Compound	Space group	Case	Theory	Remark	Maximum zone-center phonon frequency (no LO-TO splitting) [1/cm]	experimental value
InSn$_4$AuSb$_4$	P2, no. 3	-	PET-OMat-S (machine-learned potential)	without LO-TO splitting	127	-
InKO$_2$	P6$_3$/mmc, no. 194	+1% isotropic strain within the (11$\bar{2}$0) plane	DFT-PBEsol	without LO-TO splitting	489	-
Na$_2$ZnSiO$_4$ (sodium zinc orthosilicate)	Pna2$_1$, no. 33	-	DFT-r2SCAN	without LO-TO splitting	994	-
FePdNi4	F-43m	-	DFT-r2SCAN	without LO-TO splitting	422	-
PdKCsC$_2$	P3m1, no. 156	-	sX-LDA	without LO-TO splitting	1981	-
Ti4MnPd3	P4/mmm	-	MACE-MPA-0 (machine-learned potential)	without LO-TO splitting	249	-
Sn$_2$InCo$_4$Sb	I4/mmm, no. 139	-	DFT-r2SCAN	without LO-TO splitting	234	-
cubic perovskite CaFeO3	Pm-3m	-	DFT-r2SCAN	without LO-TO splitting	626	-
AlSn$_2$Mn$_3$	Cmmm, no. 65	-	DFT-r2SCAN	not the ground state; without LO-TO splitting	264	-
Zr$_3$CN$_2$	Immm, no. 71	-	DFT-r2SCAN	without LO-TO splitting	574	-
perovskite GaLuO$_3$	-	-	r²SCANh	without LO-TO splitting	690	-
Li4Zn3	P6/mmm	-	DFT-PBEsol	without LO-TO splitting	485	-
ZrSiCSn	P3m1, no. 156	-	DFT-r2SCAN	without LO-TO splitting	864	-
Cd$_2$MgTe$_3$	Cmc2$_1$, no. 36	-	CAM-B3LYP	without LO-TO splitting	249	-
stannite-type SnFeAg$_2$S$_4$	-	-	DFT-r2SCAN	without LO-TO splitting	318	-
LiNaAl2S4	I-4	-	DFT-r2SCAN	without LO-TO splitting	446	-
Ta$_2$Ge	I4/mmm, no. 139	constrained to the Ta$_2$Sn lattice	SOGGA	without LO-TO splitting	157	-
stannite-type CdCu$_2$SiTe$_4$	-	+0.5% isotropic strain within the (001) plane	DFT-r2SCAN	without LO-TO splitting	348	-
ZnInCrS4	Imma	-	DFT-r2SCAN	without LO-TO splitting	372	-
HfSi$_2$O$_6$	C2/c, no. 15	-	DFT-HSE06	without LO-TO splitting	1119	-
Ta$_2$C (tantalum hemicarbide)	Pbcn, no. 60	-	DFT-r2SCAN	without LO-TO splitting	720	-
Cu$_2$FeSnS$_4$ (CFTS)	P$\bar{4}$2m, no. 111	-	DFT-r2SCAN	without LO-TO splitting	323	Cu2FeSnS4 (I-42m): highest zone-centre phonon 350 cm⁻¹ (nanostructure, 295 K, far-infrared reflectivity)
PbB2SiO6	R-3	on the lattice of PbB2GeO6	DFT-r2SCAN	without LO-TO splitting	1200	-
WLa$_2$	I4/mmm, no. 139	-	DFT-PBEsol	without LO-TO splitting	139	-